## cubic VFeCoSi (F-43m)
r2SCAN results
net spin moment: 0.49 μB per atom
expt.: VFeCoSi (alloy, Fm-3m): saturation moment per atom = 0.525 μB (film, 10 K, saturation magnetisation)

## orthorhombic La<sub>2</sub>ScSn<sub>2</sub> (Immm)
r2SCAN results
computed band gap: 0.00 eV

## YNi3ZnB (P6/mmm, No. 191)
r2SCAN results
V/N: 12.7 Å3/atom

## orthorhombic Nd<sub>3</sub>ReO<sub>7</sub> (Cmcm)
r2SCAN results
elastic constant C<sub>11</sub>: 296 GPa
elastic constant C<sub>12</sub>: 106 GPa
elastic constant C<sub>13</sub>: 125 GPa
elastic constant C<sub>22</sub>: 196 GPa
elastic constant C<sub>23</sub>: 59.5 GPa
elastic constant C<sub>33</sub>: 278 GPa